formula, space group, functional, result, expt.
Ta2VN3, Ima2, PBEsol, Debye characteristic temperature from elastic data 589.7 K, -
cubic barium zirconate, Pm-3m, PBE, V/N 15.1 Å³/atom, volume = 14.73 Å³/atom (diffraction)